Calculated properties

NiPtCuSn (space group Pmmm)
functional: r²SCAN
E_hull: 82 meV per atom
cohesive energy per atom: 4.59 eV/atom
DOS(EF): 0.37 per eV per atom
Sommerfeld parameter γ from the bare DOS at EF: 3.48 mJ/(mol K²)
density: 12.67 g cm⁻³
SOC-corrected formation energy: -0.208 eV/atom

Sc₂BaAs₂O (space group P4/mmm)
functional: r²SCAN
E_hull: 38 meV per atom
cohesive energy per atom: 5.23 eV/atom
DOS(EF): 0.15 per eV per atom
Sommerfeld parameter γ from the bare DOS at EF: 2.04 mJ/(mol K²)
density: 4.93 g cm⁻³

Co₂FeScSb₂ (space group Pmn2₁)
functional: r²SCAN
E_hull: 165 meV per atom
cohesive energy per atom: 4.19 eV/atom
DOS(EF): 0.27 per eV per atom
Sommerfeld parameter γ from the bare DOS at EF: 3.90 mJ/(mol K²)
density: 7.41 g cm⁻³
SOC-corrected formation energy: -0.311 eV/atom

HfCo (space group Immm)
functional: r²SCAN
E_hull: 109 meV per atom
cohesive energy per atom: 5.85 eV/atom
DOS(EF): 0.52 per eV per atom
Sommerfeld parameter γ from the bare DOS at EF: 2.48 mJ/(mol K²)
density: 12.52 g cm⁻³
SOC-corrected formation energy: -0.314 eV/atom
experiment: HfCo (Pm-3m): formation enthalpy -95 kJ/mol, or -0.4923 eV/atom (experimental value quoted from Guo and Kleppa)

AuTi₂ScN (space group P4/mmm)
functional: r²SCAN
E_hull: 35 meV per atom
cohesive energy per atom: 5.51 eV/atom
DOS(EF): 0.28 per eV per atom
Sommerfeld parameter γ from the bare DOS at EF: 3.35 mJ/(mol K²)
density: 7.88 g cm⁻³
SOC-corrected formation energy: -1.205 eV/atom

SnCu₂Y₂ (space group Immm)
functional: r²SCAN
E_hull: 78 meV per atom
cohesive energy per atom: 4.33 eV/atom
DOS(EF): 0.67 per eV per atom
Sommerfeld parameter γ from the bare DOS at EF: 7.85 mJ/(mol K²)
density: 6.68 g cm⁻³
SOC-corrected formation energy: -0.470 eV/atom

AuPtRhHf (space group I4̄m2)
functional: r²SCAN
E_hull: 53 meV per atom
cohesive energy per atom: 6.03 eV/atom
DOS(EF): 0.38 per eV per atom
Sommerfeld parameter γ from the bare DOS at EF: 3.56 mJ/(mol K²)
density: 17.09 g cm⁻³
SOC-corrected formation energy: -0.809 eV/atom

Pd₇Cr₃ (space group C2/m)
functional: r²SCAN
E_hull: 1 meV per atom
cohesive energy per atom: 4.08 eV/atom
DOS(EF): 1.07 per eV per atom
Sommerfeld parameter γ from the bare DOS at EF: 25.2 mJ/(mol K²)
density: 10.14 g cm⁻³

Sn₃PtCa₂ (space group Cm)
functional: r²SCAN
E_hull: 66 meV per atom
cohesive energy per atom: 3.98 eV/atom
DOS(EF): 0.42 per eV per atom
Sommerfeld parameter γ from the bare DOS at EF: 5.88 mJ/(mol K²)
density: 6.93 g cm⁻³
SOC-corrected formation energy: -0.699 eV/atom

Ca2Ag2Zn3 (space group C2/m)
functional: r²SCAN
E_hull: 31 meV per atom
cohesive energy per atom: 2.30 eV/atom
DOS(EF): 0.45 per eV per atom
Sommerfeld parameter γ from the bare DOS at EF: 7.49 mJ/(mol K²)
density: 5.67 g cm⁻³

RhPt₂Si (space group Fmmm)
functional: r²SCAN
E_hull: 101 meV per atom
cohesive energy per atom: 5.92 eV/atom
DOS(EF): 0.76 per eV per atom
Sommerfeld parameter γ from the bare DOS at EF: 7.20 mJ/(mol K²)
density: 15.24 g cm⁻³
SOC-corrected formation energy: -0.529 eV/atom

Ni₁₄MoNb (space group P4/mmm)
functional: r²SCAN
E_hull: 43 meV per atom
cohesive energy per atom: 4.87 eV/atom
DOS(EF): 1.00 per eV per atom
Sommerfeld parameter γ from the bare DOS at EF: 37.6 mJ/(mol K²)
density: 9.40 g cm⁻³